DFT results

[r2SCAN, from the optical spectrum] Li2AlSn (P4/mmm): plasma frequency of the Drude term = 7.20 eV
[DFT-r2SCAN] SnGeSi2O8 (Pm), Al substituting for Si (site 1 of 2), 25% Al (remark: doubtful): net spin magnetic moment per cell = 0.126 Bohr magnetons, largest local magnetic moment (spin contribution) = 0.036 Bohr magnetons
[CHGNet 0.3.0 (machine-learned potential)] SnGeO₄ (Cmmm), (001) biaxial strain, ε∥ = +2%, ε⊥ = 0: softest optical mode frequency at q = 0 (negative if unstable) = 115.8 cm-1
[DFT-r2SCAN] YGaAl (Pnma): formation enthalpy = -0.65 eV/atom
[PBE+D3(BJ)] TaS₂ (R-3m), 2D form, layer number N = 1: workfunction = 5.00 eV [expt.: TaS2 (P63/mmc): work function 5.6 eV]
[r2SCAN+rVV10] TlBaI₃ (Pnma): crystal density = 5.68 g/cm^3, E_compound − E_competing phases = 16 meV/atom, cohesive energy = 3.32 eV/atom
[r2SCAN+rVV10] Sc2InCl5F2 (P2/m): bulk modulus B = 21 GPa
[PET-OMAD-S (machine-learned potential)] CaCd3O4 (Pm-3m): bulk modulus B = 130 GPa
[DFT-PBE] La5Ir2Sn (I4/mcm): formation enthalpy = -0.69 eV/atom
[DFT-HSE06] Cs₂HgCdBr₆ (P-3m1): calculated min. direct gap = 2.97 eV
[DFT-PBE] Sr2MnPdSi (Cmcm): volume per atom = 25.0 A^3/atom
[DFT-r2SCAN] Hg₆(PF₆)Te₄F₃ (R-3): calculated Kane energy EP of the lowest direct interband transition = 0.02 eV
[r2SCAN+rVV10] Ba₃(O₂)F₄ (C2/m): crystal density = 5.24 g/cm^3, E_compound − E_competing phases = 18 meV/atom, cohesive energy = 5.29 eV/atom
[DFT-r2SCAN] K₃MnO₃I (P6₃/m): formation enthalpy = -1.89 eV/atom
[r2SCAN+rVV10] Zn(OH)2 (P21): formation enthalpy = -1.28 eV/atom [expt.: Zn(OH)2 (beta): formation enthalpy -641.91 kJ/mol (298 K)]
[DFT-PBEsol] Rh₃Cu (P-6m2): N(E) within ~0.2 eV of EF = 1.428 states/eV per atom, mean carrier speed at the Fermi energy = 3.201 10⁵ m/s, arithmetic mean of the Voigt and Reuss shear moduli = 105.3 GPa, VRH Young's modulus = 277.5 GPa, elastic tensor component C11 = 441.5 GPa, elastic tensor component C12 = 174.6 GPa